1. indium phosphide: r²SCAN band gap's slope at 300 K (by vibrations at a fixed lattice) -0.29 meV/K, band gap's zero point shift (by vibrations at a fixed lattice) -46 meV, band gap's shift at 300 K (by vibrations at a fixed lattice) -111 meV
2. zinc chromium fluoride (ZnCrF6) [R-3]: r2SCAN+U net moment 0.25 μB/atom
3. cesium yttrium lutetium fluoride (CsYLuF7) [Amm2]: HSE06+BSE (remark: doubtful) binding energy of the lowest direct exciton 3.965 eV, energy of the lowest bright exciton 5.457 eV, refractive index at 589 nm with excitons 1.572
4. intermetallic Sr6CuBi2 [P-62m]: r2SCAN+rVV10 bulk modulus 27 GPa
5. intermetallic Ba3Ga2Al4 [C2/m]: r²SCAN colour CIELAB (L*) 74, colour CIELAB (a*) -1, colour CIELAB (b*) -1, colour CIELAB (C*) 1
6. Ag2GeSeTe2 [Cc]: r²SCAN net moment 0.00 μB/atom
7. NdPO4 [P21/c], at 300 K: r²SCAN lattice thermal conductivity (a) 4.3 W/(m K), lattice thermal conductivity (b) 3.5 W/(m K), lattice thermal conductivity (c) 3.9 W/(m K); vs observed: thermal conductivity = 3.05 W/(m K) (polycrystal, 298 K, from thermal diffusivity)
8. CuInNO [Pmc21]: HSE06 energy of formation -0.09 eV/atom